First-principles data

At the GGA-PBE level, rock-salt cesium fluoride (CsF) shows an average linear CTE at 300 K of 43.45 ×10⁻⁶ K⁻¹, a Grüneisen γ(300 K) of 1.920, a heat capacity at constant pressure (300 K) of 52.52 J/(mol K) and an absolute entropy at 298.15 K of 97.12 J/(mol K). Experimentally, it has a linear thermal expansion coefficient of 33.6 10⁻⁶/K (NaCl structure, 250 K), a Grüneisen parameter of 1.49 (NaCl structure, 298 K, thermal expansion data), a heat capacity of 51.1 J/(mol K) (298 K) and a standard entropy of 88.28 J/(mol K) (298 K).

According to PET-OMAD-S (machine-learned potential), B2 cesium chloride (CsCl) has an average linear CTE at 300 K of 51.70 ×10⁻⁶ K⁻¹, a Grüneisen γ(300 K) of 2.299, a heat capacity at constant pressure (300 K) of 54.46 J/(mol K) and an absolute entropy at 298.15 K of 102.76 J/(mol K). Experiment gives it a linear thermal expansion coefficient of 53 10⁻⁶/K, a Grüneisen parameter of 2.04, a heat capacity of 52.5 J/(mol K) (bcc, 298 K) and a standard entropy of 100 J/(mol K) (CsCl type, 298 K).

According to PET-OMAD-S (machine-learned potential), rock-salt ZrN in Fm-3m (at 2.5 GPa) has an average linear CTE at 300 K of 6.402 ×10⁻⁶ K⁻¹, a Grüneisen γ(300 K) of 1.754, a heat capacity at constant pressure (300 K) of 39.42 J/(mol K) and an absolute entropy at 298.15 K of 38.00 J/(mol K). In the lab, ZrN (cubic, Fm-3m) at ambient pressure shows a linear thermal expansion coefficient of 7.2 10⁻⁶/K (293 to 1273 K) and a standard entropy of 38.9 J/(mol K) (298 K). In the lab, ZrN (rock salt, Fm-3m) at ambient pressure shows a heat capacity of 39.6 J/(mol K).

According to GGA-PBEsol, cubic ordered YAs0.75P0.25 in Pm-3m has an average linear CTE at 300 K of 9.666 ×10⁻⁶ K⁻¹, a Grüneisen γ(300 K) of 1.466, a heat capacity at constant pressure (300 K) of 47.60 J/(mol K) and an absolute entropy at 298.15 K of 64.10 J/(mol K).

According to PET-OMAD-S (machine-learned potential), rock-salt zirconium monocarbide (ZrC) in Fm-3m (pressure: 12 GPa) has an average linear CTE at 300 K of 5.702 ×10⁻⁶ K⁻¹, a Grüneisen γ(300 K) of 1.748, a heat capacity at constant pressure (300 K) of 37.04 J/(mol K) and an absolute entropy at 298.15 K of 31.88 J/(mol K). In experiments on ZrC (B1, Fm-3m) at ambient pressure, the linear thermal expansion coefficient is 6.73 10⁻⁶/K. In experiments on ZrC (Fm-3m) at ambient pressure, the heat capacity is 37.9 J/(mol K) (298 K) and the standard entropy is 33.32 J/(mol K) (298 K).

According to PET-OMAD-S (machine-learned potential), galena (PbS) in Fm-3m (started as rocksalt) has an average linear CTE at 300 K of 21.94 ×10⁻⁶ K⁻¹, a Grüneisen γ(300 K) of 2.242, a heat capacity at constant pressure (300 K) of 50.58 J/(mol K) and an absolute entropy at 298.15 K of 92.02 J/(mol K). Experiment gives it a linear thermal expansion coefficient of 20.3 10⁻⁶/K (cubic), a Grüneisen parameter of 2.5 (powder, 300 K, thermodynamic), a heat capacity of 49.5 J/(mol K) (298 K) and a standard entropy of 91.3 J/(mol K) (cubic, 298 K).

At the GGA-PBEsol level, zinc-blende BeSe in F-43m shows an average linear CTE at 300 K of 6.674 ×10⁻⁶ K⁻¹, a Grüneisen γ(300 K) of 0.830, a heat capacity at constant pressure (300 K) of 39.48 J/(mol K) and an absolute entropy at 298.15 K of 43.26 J/(mol K).

At the GGA-PBEsol level, ZnTe in F-43m shows an average linear CTE at 300 K of 8.217 ×10⁻⁶ K⁻¹, a Grüneisen γ(300 K) of 0.875, a heat capacity at constant pressure (300 K) of 48.38 J/(mol K) and an absolute entropy at 298.15 K of 81.76 J/(mol K). In the lab, it shows a linear thermal expansion coefficient of 8.2 10⁻⁶/K (300 K), a Grüneisen parameter of 0.07 (zincblende, low-temperature limit, from thermal expansion), a heat capacity of 51 J/(mol K) (cubic, 300 K) and a standard entropy of 78.2 J/(mol K) (298 K).

According to GGA-PBEsol, monoclinic ordered Ta0.25Nb0.75P in C2 has an average linear CTE at 300 K of 5.157 ×10⁻⁶ K⁻¹, a Grüneisen γ(300 K) of 1.384, a heat capacity at constant pressure (300 K) of 42.90 J/(mol K) and an absolute entropy at 298.15 K of 43.68 J/(mol K).

According to PET-OMAD-S (machine-learned potential), rock-salt PbTe in Fm-3m has an average linear CTE at 300 K of 25.31 ×10⁻⁶ K⁻¹, a Grüneisen γ(300 K) of 2.518, a heat capacity at constant pressure (300 K) of 52.22 J/(mol K) and an absolute entropy at 298.15 K of 110.98 J/(mol K). As measured, it has a linear thermal expansion coefficient of 19.8 10⁻⁶/K (298 K), a Grüneisen parameter of 2 (approximate value), a heat capacity of 50.7 J/(mol K) (NaCl type, 300 K) and a standard entropy of 110 J/(mol K) (298.15 K, evaluated compilation).

According to PET-OMAD-S (machine-learned potential), cubic gold (Au) in Fm-3m has an average linear CTE at 300 K of 16.84 ×10⁻⁶ K⁻¹, a Grüneisen γ(300 K) of 3.379, a heat capacity at constant pressure (300 K) of 25.78 J/(mol K) and an absolute entropy at 298.15 K of 48.49 J/(mol K). When it is measured, the linear thermal expansion coefficient is 14 10⁻⁶/K (fcc, 273 to 373 K), the Grüneisen parameter is 3.04 (fcc), the heat capacity is 25.2 J/(mol K) (293 K, pure) and the standard entropy is 47.5 J/(mol K) (fcc, 298 K).

At the GGA-PBEsol level, L10 PdAu shows an average linear CTE at 300 K of 11.27 ×10⁻⁶ K⁻¹, a Grüneisen γ(300 K) of 2.507, a heat capacity at constant pressure (300 K) of 50.46 J/(mol K) and an absolute entropy at 298.15 K of 79.80 J/(mol K).

At the GGA-PBE level, W in Im-3m shows an average linear CTE at 300 K of 4.678 ×10⁻⁶ K⁻¹, a Grüneisen γ(300 K) of 1.731, a heat capacity at constant pressure (300 K) of 24.25 J/(mol K) and an absolute entropy at 298.15 K of 33.60 J/(mol K). Measurements on W (Im-3m) find a linear thermal expansion coefficient of 4.6 10⁻⁶/K (wire), a Grüneisen parameter of 1.62 (derived from expansion, compressibility and heat capacity), a heat capacity of 24.6 J/(mol K) (298 K) and a standard entropy of 32.6 J/(mol K) (298.15 K, evaluated compilation).

According to PET-OMAD-S (machine-learned potential), Al in Fm-3m (at 2.5 GPa) has an average linear CTE at 300 K of 17.51 ×10⁻⁶ K⁻¹, a Grüneisen γ(300 K) of 1.934, a heat capacity at constant pressure (300 K) of 23.17 J/(mol K) and an absolute entropy at 298.15 K of 25.11 J/(mol K). In experiments on Al (Fm-3m) at ambient pressure, the linear thermal expansion coefficient is 23.6 10⁻⁶/K (wrought), the Grüneisen parameter is 2.17 (298 K, from thermal expansion data), the heat capacity is 24.8 J/(mol K) (300 K) and the standard entropy is 28 J/(mol K) (298 K).

At the PET-OMAD-S (machine-learned potential) level, cubic yttrium titanium nitride (YTi3N4) in Pm-3m shows an average linear CTE at 300 K of 8.107 ×10⁻⁶ K⁻¹, a Grüneisen γ(300 K) of 1.963, a heat capacity at constant pressure (300 K) of 157.20 J/(mol K) and an absolute entropy at 298.15 K of 139.60 J/(mol K).

At the GGA-PBE level, rock-salt titanium monocarbide (TiC) in Fm-3m (pressure: 12 GPa) shows an average linear CTE at 300 K of 4.687 ×10⁻⁶ K⁻¹, a Grüneisen γ(300 K) of 1.497, a heat capacity at constant pressure (300 K) of 33.40 J/(mol K) and an absolute entropy at 298.15 K of 23.06 J/(mol K). Experimentally, TiC (Fm-3m) at ambient pressure has a heat capacity of 33.81 J/(mol K) (298 K) and a standard entropy of 24.2 J/(mol K) (298.15 K). Experimentally, TiC (fcc, Fm-3m) at ambient pressure has a linear thermal expansion coefficient of 7.4 10⁻⁶/K.

According to GGA-PBEsol, B1 table salt (NaCl) (pressure: 2 GPa) has an average linear CTE at 300 K of 26.85 ×10⁻⁶ K⁻¹, a Grüneisen γ(300 K) of 1.502, a heat capacity at constant pressure (300 K) of 48.98 J/(mol K) and an absolute entropy at 298.15 K of 66.68 J/(mol K). Measurements on NaCl (Fm-3m) at ambient pressure find a Grüneisen parameter of 1.57 (at the Debye temperature) and a standard entropy of 17.2 cal/(mol K) (298 K, heat capacity integration). Measurements on NaCl (cubic, Fm-3m) at ambient pressure find a linear thermal expansion coefficient of 40 10⁻⁶/K (single crystal, 298 K). Measurements on NaCl (halite, Fm-3m) at ambient pressure find a heat capacity of 50.5 J/(mol K) (300 K).

At the GGA-PBEsol level, rock-salt tantalum monocarbide (TaC) in Fm-3m shows an average linear CTE at 300 K of 5.154 ×10⁻⁶ K⁻¹, a Grüneisen γ(300 K) of 1.919, a heat capacity at constant pressure (300 K) of 37.18 J/(mol K) and an absolute entropy at 298.15 K of 40.62 J/(mol K). In experiments on it, the linear thermal expansion coefficient is 6.7 10⁻⁶/K (cubic), the heat capacity is 8.76 cal/(mol K) (298.15 K, low-temperature calorimetry) and the standard entropy is 10.1 cal/(mol K) (S(298.15 K) - S(0 K)).

According to GGA-PBEsol, Ba2TeS in P4/mmm has an average linear CTE at 300 K of 20.26 ×10⁻⁶ K⁻¹, a Grüneisen γ(300 K) of 2.076, a heat capacity at constant pressure (300 K) of 101.48 J/(mol K) and an absolute entropy at 298.15 K of 189.04 J/(mol K).

According to GGA-PBEsol, HfNbB4 in Pmmm has an average linear CTE at 300 K of 5.369 ×10⁻⁶ K⁻¹, a Grüneisen γ(300 K) of 1.593, a heat capacity at constant pressure (300 K) of 97.74 J/(mol K) and an absolute entropy at 298.15 K of 80.94 J/(mol K).

According to PET-OMAD-S (machine-learned potential), RbKCl2 in P4/mmm has an average linear CTE at 300 K of 39.80 ×10⁻⁶ K⁻¹, a Grüneisen γ(300 K) of 1.624, a heat capacity at constant pressure (300 K) of 103.44 J/(mol K) and an absolute entropy at 298.15 K of 182.12 J/(mol K).

According to GGA-PBEsol, cubic lithium sulphide (Li2S) has an average linear CTE at 300 K of 21.73 ×10⁻⁶ K⁻¹, a Grüneisen γ(300 K) of 1.213, a heat capacity at constant pressure (300 K) of 63.78 J/(mol K) and an absolute entropy at 298.15 K of 58.86 J/(mol K). In the lab, it shows a standard entropy of 62.76 J/(mol K) (C1, 298.15 K).

According to GGA-PBEsol, Zn3HgS4 in P-43m has an average linear CTE at 300 K of 6.061 ×10⁻⁶ K⁻¹, a Grüneisen γ(300 K) of 0.740, a heat capacity at constant pressure (300 K) of 182.80 J/(mol K) and an absolute entropy at 298.15 K of 261.92 J/(mol K).

According to DFT-LDA, B1 strontia (SrO) has an average linear CTE at 300 K of 11.26 ×10⁻⁶ K⁻¹, a Grüneisen γ(300 K) of 1.558, a heat capacity at constant pressure (300 K) of 45.30 J/(mol K) and an absolute entropy at 298.15 K of 53.18 J/(mol K). Experimentally, it has a linear thermal expansion coefficient of 13.53 10⁻⁶/K (cubic, 298 to 1273 K), a Grüneisen parameter of 1.743 (rock salt, 298 K, thermodynamic, from expansion, bulk modulus and heat capacity), a heat capacity of 45 J/(mol K) (298.15 K, evaluated compilation) and a standard entropy of 54.4 J/(mol K) (298 K).